Simulation summary

crystal & space group & system & functional & volume [Å³ per atom] & experimental value \\
\hline
half-Heusler PtTiGe & - & - & DFT-PBEsol & 17 & - \\
BiSbF6 & Pmn21 & - & rev-vdW-DF2 & 15 & - \\
TiMoSiGe & P3m1 & 1 + 1 superlattice & WC & 15 & - \\
cubic InLi & No. 227 & - & DFT-r2SCAN & 20 & volume 19.53 Å³/atom (diffraction) \\
SrNiF4 & Cmc21 & - & r2SCAN+U & 13 & - \\
hexagonal AlKGeO4 & No. 173 & - & DFT-r2SCAN & 15 & - \\
monoclinic NiLi2F5 & No. 10 & - & r2SCAN+U & 11 & - \\
hexagonal LiF (lithium fluoride) & No. 194 & - & DFT-r2SCAN & 9 & LiF (Fm-3m): volume 8.17 Å³/atom (diffraction) \\
antifluorite dilithium selenide & No. 225 & external pressure of 8 GPa & PET-OMat-S+D3(BJ) (machine-learned potential) & 14 & Li2Se (Fm-3m) at ambient pressure: volume 18.05 Å³/atom (diffraction) \\
face-centered cubic elemental lithium & - & - & DFT-PBEsol & 20 & volume 21.35 Å³/atom (diffraction) \\
tetragonal NbTa2B2 & No. 127 & - & DFT-PBE & 13 & - \\
monoclinic Au2ZrSc & No. 6 & - & DFT-r2SCAN & 20 & - \\
rhombohedral Cu2Pt5NaK & No. 166 & - & DFT-r2SCAN & 17 & - \\
orthorhombic V2ScB4 & No. 71 & - & DFT-r2SCAN & 9 & - \\
orthorhombic Cu2NbTi & No. 47 & - & PET-OMat-S (machine-learned potential) & 15 & - \\
tetragonal Al5RhSc & No. 123 & - & DFT-PBEsol & 17 & - \\
body-centered cubic metallic silver & - & - & EAM (force field) & 17 & Ag (Fm-3m): volume 16.87 Å³/atom (diffraction) \\
cubic Sc3Fe2B3O12 & No. 230 & - & r2SCAN+U & 9 & - \\
trigonal GaCaSiH & No. 156 & - & DFT-PBE & 18 & volume 17.26 Å³/atom (diffraction) \\
cubic BiTl2NaF6 & No. 225 & - & DFT-HSE06 & 19 & - \\
AlAs (aluminium arsenide) & - & under uniaxial strain of -1.5% in the [110] direction & SevenNet-l3i5 (machine-learned potential) & 23 & unstrained AlAs (F-43m): volume 22.67 Å³/atom (diffraction) \\
tetragonal Pt2PbI6 & No. 140 & - & r2SCAN+rVV10 & 37 & - \\
face-centered cubic elemental ruthenium & - & - & optB86b-vdW & 14 & Ru (P63/mmc): volume 13.57 Å³/atom (diffraction) \\
tetragonal ordered Zr0.5Ti0.5O2 & No. 119 & - & PET-OMAD-S (machine-learned potential) & 13 & - \\
TiNb2Ru3 & P4/mmm & - & DFT-r2SCAN & 15 & - \\
hcp scandium & - & - & PET-OMat-S (machine-learned potential) & 25 & volume 24.81 Å³/atom (diffraction) \\
AcNbO3 & Imma & - & DFT-PBEsol & 13 & - \\
trigonal ordered Cd0.5Zn0.5Se & No. 156 & - & DFT-PBE & 27 & - \\
monoclinic WTiNa2O6 & No. 14 & - & DFT-r2SCAN & 11 & - \\
hexagonal SnNaAs & No. 186 & - & DFT-PBEsol & 27 & - \\
orthorhombic AlYC & No. 63 & - & r2SCAN+rVV10 & 16 & - \\
monoclinic Ru4Ni16Ti3P6 & No. 8 & - & DFT-r2SCAN & 12 & - \\